{"formula": "HfK₂Te₃", "sg": "No. 193", "xc": "r2SCAN+rVV10", "mass density [g cm⁻³]": 5.05, "E_hull (compound itself excluded from the hull) [meV per atom]": 17, "energy of cohesion [eV/atom]": 3.83}
{"formula": "Al₃Zr₂Hf₂", "sg": "No. 191", "case": "spin polarization neglected", "xc": "r2SCAN meta-GGA", "mass density [g cm⁻³]": 7.61, "energy of cohesion [eV/atom]": 5.47, "Fermi-level density of states [per eV per atom]": 0.37}
{"formula": "RbAuS", "sg": "Cmcm", "xc": "a calculation of effective masses (r2SCAN on HSE06's structure, without spin-orbit coupling)", "smallest principal effective mass of holes [m0]": 0.53, "maximum eigenvalue of the hole effective-mass tensor [m0]": 5.59, "m*_DOS,h [m0]": 1.48, "vertical energy spacing from the valence band edge to the next band below [eV]": 1.52, "closest approach in energy of the top valence band to the next lower band around the VBM [eV]": 1.37}
{"formula": "ordered Mg₀.₅Zn₀.₅O", "sg": "No. 8", "case": "(010) slab, 5.0 Å thin film", "xc": "DFT-LDA", "surface electron affinity (EA) [eV]": 3.4}
{"formula": "SnVSe₄", "sg": "No. 164", "case": "under biaxial strain of -3.6% in the (0001) plane, other dimensions fixed", "xc": "PBE+D3(BJ)", "mean nearest-neighbour (NN) spacing [Å]": 2.578, "shortest bond length from Se to its first coordination sphere [Å]": 2.512, "longest Se bond length in the first coordination shell [Å]": 2.644}
{"formula": "CdHgS2", "sg": "P3m1", "case": "2 + 2 superlattice", "xc": "DFT (PBE)", "mean atomic volume [Å^3/atom]": 26}
{"formula": "ordered Cs₀.₅Li₀.₅HgBr₃", "sg": "No. 140", "xc": "r2SCAN+rVV10", "mass density [g cm⁻³]": 4.52, "E_hull (compound itself excluded from the hull) [meV per atom]": 61, "energy of cohesion [eV/atom]": 2.32}
{"formula": "Ni₂Ta", "sg": "No. 139", "case": "+2% [110] uniaxial strain, lateral dimensions fixed", "xc": "DFT (PBEsol)", "computed band-gap energy [eV]": 0.0}
{"formula": "Na2GeWN4", "sg": "Pmn21", "xc": "r2SCAN meta-GGA", "mass density [g cm⁻³]": 5.27, "E_hull (compound itself excluded from the hull) [meV per atom]": 19, "energy of cohesion [eV/atom]": 4.62}
{"formula": "magnesium-doped GaAs containing 8 mol% GaSb, with a dopant concentration of 10^19.35 cm⁻³, after growth in 10^−1 bar of hydrogen at 500 °C and anion share 0.6 followed by annealing at 400 °C", "xc": "VASP (PBEsol)", "log10 hole carrier concentration (cm-3)": 19.35, "acceptor depth [eV]": 0.0194, "log₁₀(solubility/cm⁻³)": 18.80, "thermodynamic supersaturation [eV]": 0.155}
{"formula": "Hg₂Ca", "sg": "No. 191", "xc": "r2SCAN meta-GGA", "computed band-gap energy [eV]": 0.0}
{"formula": "GaSc₃YN₅", "sg": "No. 160", "xc": "MACE-MPA-0+D3(BJ) (machine-learned potential)", "Hill-averaged shear modulus GH [GPa]": 126.3, "Young's modulus (Voigt–Reuss–Hill average) [GPa]": 312.4, "elastic stiffness constant C11 [GPa]": 374.3, "elastic stiffness constant C12 [GPa]": 116.2, "elastic stiffness constant C13 [GPa]": 97.85, "elastic stiffness constant C33 [GPa]": 407.3}
{"formula": "CuBi₂O₄", "sg": "No. 15", "xc": "r2SCAN+rVV10", "largest atomic magnetic moment [μB]": 0.62, "magnetization [T]": 0.00, "energetic preference for ferromagnetism over the lowest-lying alternative ordering [meV per magnetic atom]": -11, "measured": "CuBi2O4 (P4/ncc): ordered moment 0.93 μB (for Cu, 1.5 K, neutron powder diffraction)"}
{"formula": "rock salt MgS", "case": "(001) in-plane biaxial strain of +1%", "xc": "DFT (PBE)", "computed minimum vertical band gap [eV]": 3.697}
{"formula": "rhombohedral Sb", "sg": "No. 166", "case": "(0001) in-plane biaxial strain of +2.25%", "xc": "r2SCAN meta-GGA", "minimum optical phonon frequency ω_min at the Γ point (imaginary modes negative) [cm^-1]": 93.94}
{"formula": "AgCsF₂", "sg": "No. 152", "xc": "HSE06 hybrid DFT", "computed band-gap energy [eV]": 3.3}
{"formula": "Cs3AgO2", "sg": "C2/c", "xc": "r2SCAN meta-GGA", "mass density [g cm⁻³]": 5.02, "energy of cohesion [eV/atom]": 2.78}
{"formula": "NbGa₂S₂", "sg": "No. 160", "xc": "DFT-LDA", "mean atomic volume [Å^3/atom]": 18}
{"formula": "AgCuIn2", "sg": "P-3m1", "xc": "DFT (PBE)", "mean atomic volume [Å^3/atom]": 22}
{"formula": "Ta₂Na₂O₅", "sg": "No. 131", "xc": "r2SCAN meta-GGA", "mass density [g cm⁻³]": 6.66, "E_hull (compound itself excluded from the hull) [meV per atom]": 158, "energy of cohesion [eV/atom]": 6.13, "Fermi-level density of states [per eV per atom]": 0.25}
{"formula": "Re₄As₆S₃", "sg": "No. 160", "case": "uniaxially strained by +1% along [112̄0]", "xc": "MACE-MPA-0 (machine-learned potential)", "mean atomic volume [Å^3/atom]": 19}
{"formula": "SrCsI₃", "sg": "No. 221", "xc": "r2SCAN+rVV10", "E_form [eV/atom]": -1.9}
{"formula": "Al₂GaSbP₂", "sg": "No. 156", "xc": "DFT (PBEsol)", "elastic stiffness constant C44 [GPa]": 33.17, "νH": 0.274, "Vickers hardness (empirical model) [GPa]": 5.568, "polycrystalline longitudinal elastic wave velocity vl [km/s]": 5.667, "vt (polycrystal) [km/s]": 3.162, "Debye temperature from elastic constants [K]": 368.2}
{"formula": "Ni₂CoFe₂Mn", "sg": "No. 10", "xc": "WC", "magnetic moment per atom [Bohr magnetons per atom]": 2.0}